{"compound": "hcp Co", "method": "DFT-PBEsol", "net magnetization [μ_B/atom]": 1.57, "measured": "saturation moment per atom = 1.72 μB (extrapolated to 0 K)"}
{"compound": "monoclinic Pb4TlCs3O6", "space_group": "#11", "method": "DFT-HSE06", "net magnetization [μ_B/atom]": 0.00}
{"compound": "orthorhombic CoCeGe2", "space_group": "#63", "method": "DFT-r2SCAN", "net magnetization [μ_B/atom]": 0.00}
{"compound": "tetragonal PtMn3As2", "space_group": "#122", "method": "DFT-r2SCAN", "net magnetization [μ_B/atom]": 0.83}
{"compound": "ZrVNi2Ge4", "space_group": "P4mm", "system": "on the lattice of ZrTiNi2Ge4", "method": "DFT (LDA)", "net magnetization [μ_B/atom]": 0.00}
{"compound": "beta-FeB", "space_group": "Pnma", "method": "optB86b-vdW", "net magnetization [μ_B/atom]": 0.57, "measured": "saturation moment per atom = 0.55 μB (beta-FeB type, 4 K, magnetometry)"}
{"compound": "ZnMo2O4", "space_group": "Fd-3m", "method": "r2SCAN+U", "net magnetization [μ_B/atom]": 0.00}
{"compound": "Cs2PbPuSe4", "space_group": "P2/m", "method": "r2SCAN+rVV10", "net magnetization [μ_B/atom]": 0.00}
{"compound": "tetragonal Rb2ClF6", "space_group": "#139", "method": "DFT-r2SCAN", "net magnetization [μ_B/atom]": 0.00}
{"compound": "rhombohedral NiFeZr2Sb2", "space_group": "#160", "method": "DFT-r2SCAN", "net magnetization [μ_B/atom]": 0.00}
{"compound": "α-UO3", "space_group": "#164", "method": "DFT-r2SCAN", "net magnetization [μ_B/atom]": 0.00}
{"compound": "monoclinic TiInNiS3", "space_group": "#11", "method": "DFT-r2SCAN", "net magnetization [μ_B/atom]": 0.00}
{"compound": "orthorhombic AlPd5Mn2", "space_group": "#55", "method": "DFT-r2SCAN", "net magnetization [μ_B/atom]": 1.17}
{"compound": "monoclinic PrLiO2", "space_group": "#14", "method": "DFT-r2SCAN", "remark": "4f moments left out", "net magnetization [μ_B/atom]": 0.00}
{"compound": "monoclinic MnCe2Na3S6", "space_group": "#12", "method": "DFT-r2SCAN", "net magnetization [μ_B/atom]": 0.50}
{"compound": "hexagonal Bi2PtSr6", "space_group": "#189", "method": "r2SCAN+rVV10", "net magnetization [μ_B/atom]": 0.10}
{"compound": "orthorhombic In3Sr2N2", "space_group": "#63", "method": "DFT-r2SCAN", "net magnetization [μ_B/atom]": 0.00}
{"compound": "tetragonal Nb20Bi4O13", "space_group": "#123", "method": "DFT-r2SCAN", "net magnetization [μ_B/atom]": 0.00}
{"compound": "rhombohedral LuLi8O6", "space_group": "#148", "method": "DFT-r2SCAN", "net magnetization [μ_B/atom]": 0.07}
{"compound": "orthorhombic BeSiP2", "space_group": "#26", "method": "DFT-r2SCAN", "net magnetization [μ_B/atom]": 0.00}
{"compound": "orthorhombic HfNi2Ge", "space_group": "#63", "method": "DFT-r2SCAN", "net magnetization [μ_B/atom]": 0.00}
{"compound": "tetragonal Pt7VGe2", "space_group": "#139", "method": "DFT-r2SCAN", "net magnetization [μ_B/atom]": 0.00}
{"compound": "rhombohedral CuGeSi3As3", "space_group": "#160", "method": "DFT-r2SCAN", "net magnetization [μ_B/atom]": 0.00}
{"compound": "rhombohedral TaSe", "space_group": "#166", "method": "vdW-DF-cx", "net magnetization [μ_B/atom]": 0.00}